{"formula": "Ni2 Ti3", "sg": "P3̄m1", "xc": "r²SCAN", "remark": "doubtful", "lowest optical phonon at the zone centre (negative if imaginary) [cm⁻¹]": 168.0}
{"formula": "ScTa2B4C", "sg": "R-3m", "xc": "PBEsol", "magnetic moment [μB per atom]": 0.00}
{"formula": "BaCa2P2", "sg": "P-3m1", "xc": "r²SCAN", "Fröhlich coupling α of the electrons": 1.62, "binding of the electrons' large polaron [meV]": 50.6, "electronic permittivity behind the polarons": 6.08, "static permittivity behind the polarons": 14.1, "mean energy of the longitudinal polar phonons [meV]": 30}
{"formula": "Mg1 Mo1 Pt1", "sg": "F4̄3m", "xc": "r²SCAN", "magnetic moment [μB per atom]": 0.00}
{"formula": "PdH", "sg": "P3m1", "xc": "anisotropic Eliashberg theory in PBEsol", "superconducting temperature by anisotropic Eliashberg theory [K]": 2.3, "lab value": "PdH (NaCl type, Fm-3m): superconducting temperature 9 K (approximate value)"}
{"formula": "MoTe2", "sg": "P31m", "xc": "r²SCAN+D4", "density [g/cm³]": 7.42, "energy above competing phases [meV/atom]": 138, "states at Fermi level [per eV per atom]": 0.21, "lab value": "MoTe2 (2H (α), P63/mmc): density 7.8 g/cm³"}
{"formula": "α-TiPd", "xc": "r²SCAN", "density [g/cm³]": 8.25, "energy above competing phases [meV/atom]": 5, "cohesive energy [eV/atom]": 4.94, "states at Fermi level [per eV per atom]": 0.91}
{"formula": "Ga2 Pt1 Y1", "sg": "P6₃/mmc", "xc": "r²SCAN", "density [g/cm³]": 9.30, "energy above competing phases [meV/atom]": 42, "cohesive energy [eV/atom]": 4.84, "states at Fermi level [per eV per atom]": 0.32}
{"formula": "In4 Sr1", "sg": "P2₁/c", "xc": "r²SCAN", "volume [Å³ per atom]": 29.5}
{"formula": "Ga1 N2 Y1", "sg": "P4̄m2", "case": "+1.5% biaxial strain in (110), no Poisson relaxation", "xc": "PBEsol", "computed smallest direct gap [eV]": 1.621}
{"formula": "Zr₂CBr₂ MXene", "case": "wavelength: 633, thickness: 10", "xc": "r²SCAN+rVV10, from the optical spectrum", "plasma energy of the free electrons [eV]": 2.21}
{"formula": "cesium trichlorovanadate(II)", "sg": "P6₃/mmc", "case": "element: V", "xc": "r²SCAN+U+V (U and V by linear response)", "largest moment of an atom by r2SCAN+U+V [μB]": 2.53}
{"formula": "silver indium ditelluride", "sg": "R3̄m", "xc": "r²SCAN", "volume [Å³ per atom]": 27.2, "lab value": "AgInTe2 (I-42d): volume 33.02 Å³/atom (diffraction)"}
{"formula": "SrIrSi", "sg": "P213", "xc": "r²SCAN", "volume [Å³ per atom]": 22.7}
{"formula": "double perovskite barium zinc tungstate", "case": "temperature: 300", "xc": "r²SCAN", "lattice thermal conductivity in its best direction at 300 K by the Boltzmann equation in r2SCAN [W/(m K)]": 4.55, "lattice thermal conductivity in its worst direction at 300 K by the Boltzmann equation in r2SCAN [W/(m K)]": 4.55, "ratio of the best direction's lattice thermal conductivity to the worst's at 300 K by the Boltzmann equation in r2SCAN": 1.00, "mean lattice thermal conductivity with one isotope of each element at 300 K by the Boltzmann equation in r2SCAN [W/(m K)]": 4.58, "mean width of the phonons, as a share of their frequency, in r2SCAN at 300 K [%]": 2.2, "share of the lattice thermal conductivity that is tunnelling between modes at 300 K by the Boltzmann equation in r2SCAN [%]": 7}
{"formula": "Cs2 F6 K1 Mo1", "sg": "Fm3̄m", "xc": "r²SCAN+U", "density [g/cm³]": 4.36, "energy above competing phases [meV/atom]": -73, "lab value": "density 4.32 g/cm³ (elpasolite, powder)"}
{"formula": "In3 Se8 Tl5", "sg": "P4̄2m", "xc": "r²SCAN+rVV10", "density [g/cm³]": 7.41, "energy above competing phases [meV/atom]": 1, "cohesive energy [eV/atom]": 3.17}
{"formula": "H4 Hf2 Ti1 Zr1", "sg": "Cmmm", "xc": "r²SCAN", "volume [Å³ per atom]": 12.0}
{"formula": "cesium manganese trichloride", "sg": "R3̄m", "xc": "r²SCAN", "density [g/cm³]": 3.50, "energy above competing phases [meV/atom]": -23, "cohesive energy [eV/atom]": 3.52, "lab value": "density 3.49 g/cm³ (CsMnCl3 I (rhombohedral, 9-layer), X-ray density)"}
{"formula": "lanthanum orthoniobate", "sg": "I4₁/amd", "xc": "PBEsol", "volume [Å³ per atom]": 16.2, "lab value": "LaNbO4 (C2/c): volume 13.95 Å³/atom (diffraction)"}
{"formula": "B19 WIr", "case": "under biaxial strain of -0.75% in the (001) plane", "xc": "r²SCAN", "density of states within about 0.2 eV of the Fermi level [states/eV per atom]": 0.592, "mean Fermi velocity [10⁵ m/s]": 5.999, "Drude plasma energy (mean over directions) [eV]": 6.792, "resistivity times mean free path, ρλ (mean over directions) [10⁻¹⁶ Ω m²]": 7.301, "energy relative to the unstrained cell [meV/atom]": 3.987, "mean in-plane stress, positive in tension [GPa]": -5.876}
{"formula": "Li2NiH4", "sg": "I4/mmm", "xc": "r²SCAN", "formation energy [eV per atom]": -0.34}
{"formula": "Cu1 F9 Li7", "sg": "P1", "xc": "r²SCAN", "remark": "the magnetic order is undecided", "lead of parallel spins over the best other order [meV per magnetic atom]": 0.0}
{"formula": "Al2 B1 Ga1 N4", "sg": "I4̄2m", "xc": "PBEsol", "elastic constant C13 [GPa]": 171.2, "elastic constant C33 [GPa]": 344.7, "elastic constant C44 [GPa]": 201.9, "Poisson's ratio (Hill average)": 0.238, "Vickers hardness (empirical estimate) [GPa]": 22.14, "longitudinal speed of sound in a polycrystal [km/s]": 10.04}
{"formula": "Au2S", "sg": "Pn-3m", "case": "at 4 GPa", "xc": "PBE", "hole mass (harmonic mean over directions) [m_e]": 0.448}
{"formula": "Cl1 Cs1 F1 I1", "sg": "R3m", "xc": "r²SCAN", "density [g/cm³]": 3.96, "energy above competing phases [meV/atom]": 45, "cohesive energy [eV/atom]": 2.65}
{"formula": "P1 Pd1 Sc1", "sg": "Pnma", "xc": "r²SCAN", "density [g/cm³]": 6.40, "cohesive energy [eV/atom]": 5.17, "states at Fermi level [per eV per atom]": 0.033}
{"formula": "NiRu2Al", "sg": "F-43m", "xc": "r²SCAN", "volume [Å³ per atom]": 12.9}
{"formula": "K1 Rb1 Se2 Te1", "sg": "Cmc2₁", "xc": "r²SCAN", "magnetic moment [μB per atom]": 0.00}
{"formula": "B2 PdAl (110) surface", "case": "10.9 Å thick film", "xc": "LDA (VWN)", "computed band gap [eV]": 0.00}
{"formula": "Co1 K1 N1", "sg": "P6₃/mmc", "xc": "r²SCAN", "magnetic moment [μB per atom]": 0.00}
{"formula": "D03 Cu₃Al", "case": "under biaxial strain of +0.8% in the (001) plane", "xc": "PET-OMat-S (machine-learned potential)", "energy relative to the unstrained cell [meV/atom]": 0.190, "mean in-plane stress, positive in tension [GPa]": 0.348}